- Fe₂Cr₃O₁₂ in #2: r2SCAN+U+rVV10 net magnetic moment 0.0 μB/atom
- HfIr in #221, in the TiIr lattice: r2SCAN meta-GGA calculated band gap 0.0 eV
- silicon disulfide in #154: r2SCAN+D3(BJ)-ATM (remark: without LO-TO splitting) highest zone-center phonon frequency 549 cm-1; vs observed: SiS2 (bulk chain structure of edge-sharing tetrahedra, Ibam): highest zone-centre phonon 630 cm⁻¹ (Raman)
- V₃FeRu₄ in #166, Mössbauer signal from 99Ru nuclei: r2SCAN meta-GGA mean isomer shift against Ru metal 0.02 mm/s